HSE06 hybrid DFT gives GeBrF (space group P212121) a theoretical band gap E_g of 4.30 eV.
r2SCAN meta-GGA gives trigonal BaHgPb (space group P3m1, no. 156) a calculated density of 8.34 g cm⁻³, a cohesive energy (E_coh) of 2.38 eV per atom and a DOS(E_F) of 0.412 per eV per atom.
MACE-MPA-0 (machine-learned potential) predicts that triclinic LuAgV4O12 (space group P-1, no. 2) ((001) in-plane biaxial strain of -1%) has a volume of 15.7 A^3/atom.
r2SCAN meta-GGA predicts that rhombohedral ZrCl (space group R-3m, no. 166) has a signed spin polarisation of the current (majority +, minority −) of 0.0 %, a minimum plasma frequency over all directions of 0.20 eV, an intraband plasma frequency maximised over crystal directions of 1.40 eV, a product of bulk resistivity and electron mean free path of 85.8 10⁻¹⁶ Ω m², a ρ × λ (best axis) of 58.5 10⁻¹⁶ Ω m² and an rms Fermi velocity of 2.01 10⁵ m/s.
DFT (PBEsol) gives the (11-20) surface of CuPt-type Ga0.5In0.5As (8.3 Å thick film) a surface EA of 3.95 eV.
DFT (PBEsol) gives monoclinic Na6SnWO8 (space group P2, no. 3) a lowest zone-centre optic mode frequency (negative when imaginary) of 68.11 cm-1.
r2SCAN meta-GGA predicts that rhombohedral WMoC (space group R3m, no. 160) has a lowest zone-centre optic mode frequency (negative when imaginary) of 135.6 cm-1, a phonon-limited basal-plane resistivity at 300 K of 11.89 μΩ cm, a phonon resistivity ρ_ph parallel to c at T = 300 K of 18.21 μΩ cm, a λ_ep of 0.489 and an electron MFP at 300 K of 6.558 nm.
a model fitted to full electron-phonon transport (PBEsol, on bands fitted to HSE06's) gives tetragonal KAgO (space group I4/mmm, no. 139) (carriers: holes) a maximum p-type power factor (direction-averaged, from a model fitted to full matrix elements) of 4.0 μW/(cm K²).
r2SCAN meta-GGA predicts that rhombohedral ZrTaGe2 (space group R-3m, no. 166) has a density of states N(E) averaged over approximately E_F ± 0.2 eV of 0.503 states/eV per atom, a mean Fermi speed of 4.730 10⁵ m/s, a G_H of 66.97 GPa, an aggregate Young's modulus Y (VRH) of 172.9 GPa, an elastic tensor component C11 of 224.6 GPa and an elastic tensor component C12 of 76.52 GPa.
r2SCAN with independent particles and HSE06's gap gives hexagonal KNbO2 (space group P63/mmc, no. 194) (gap: HSE06, wavelength: 589, thickness: 500) a high-frequency dielectric constant ε_∞ in the independent-particle approximation of 7.36.
r2SCAN meta-GGA predicts that La2Mn2Si2N (space group C2/m) has a maximum local magnetic moment of 3.02 Bohr magnetons, a magnetic polarization J of 0.00 T, an unsigned degree of spin polarisation at E_F of 0.0 % and a FM stabilisation energy against the most favourable competing order of -138 meV per magnetic atom.
r2SCAN meta-GGA predicts that trigonal VNbC (space group P3m1, no. 156) (remark: without LO-TO splitting) has a top zone-centre optical mode of 633 cm-1.
r2SCAN+rVV10 with independent particles and HSE06's gap, where absorption reaches 1 per μm gives orthorhombic C3N4 (space group Cmcm, no. 63) (remark: by direct transitions alone, 0.98 eV above the indirect gap) a photon energy at α = 1 × 10⁴ cm⁻¹ of 3.48 eV.
the study of doping limits (r2SCAN, against HSE06's band edges) gives orthorhombic BaYAuTe3 (space group Cmcm, no. 63) a lowest Fermi level attainable by p-type doping, referenced to the VBM of -0.42 eV and an n-type dopability limit below the conduction-band minimum (CBM) of 0.67 eV.
HSE06 hybrid DFT predicts that monoclinic Pb2WO5 (space group C2/c, no. 15) has a theoretical direct gap E_g^dir of 3.06 eV. When Pb2WO5 (C2/c) is measured, the band gap is 3.4 eV (powder, UV/Vis reflectance edge).
r2SCAN+U gives cubic Fe2Cr3O8 (space group P4332, no. 212) a theoretical band gap E_g of 0.00 eV.
HSE06@PBE predicts that trigonal ordered Cd0.5Zn0.5Se (space group P3m1, no. 156) has a theoretical smallest valence-to-conduction band gap at the same k-point of 1.638 eV. In experiments on Cd0.5Zn0.5Se (alloy, F-43m), the band gap is 2.1 eV (experimental value quoted from Adachi's 2009 compilation).
r2SCAN's bands with HSE06's correction to the gap (with spin-orbit coupling) gives hexagonal SnS2 (space group P63/mmc, no. 194) (temperature: 600, doping: 20) a theoretical band gap with SOC (negative for band overlap) of 2.25 eV.
r2SCAN meta-GGA predicts that orthorhombic LuScAl2O6 (space group Pmn21, no. 31) has a calculated density of 6.39 g cm⁻³, an energy above the convex hull of competing phases of 29 meV atom⁻¹ and a cohesive energy (E_coh) of 6.84 eV per atom.
r2SCAN+U predicts that cubic CsMn2F6 (space group Fd-3m, no. 227) has a calculated density of 3.99 g cm⁻³, an energy above the convex hull of competing phases of 1 meV atom⁻¹ and a DOS(E_F) of 0.18 per eV per atom.
DFT (PBE) gives orthorhombic ordered MgTe0.5S0.5 (space group Pna21, no. 33) a volume of 28.2 A^3/atom.
SevenNet-0 (machine-learned potential) predicts that rocksalt MgS has a volume of 17.8 A^3/atom. Experiment gives it a volume of 17.61 Å³/atom (diffraction).
r2SCAN meta-GGA predicts that rhombohedral RaSr2WO6 (space group R3m, no. 160) has a net magnetic moment μ of 0.00 μ_B/atom.
r2SCAN meta-GGA predicts that orthorhombic Tl2Cu5O8 (space group Immm, no. 71) has a calculated density of 6.70 g cm⁻³ and a cohesive energy (E_coh) of 3.73 eV per atom.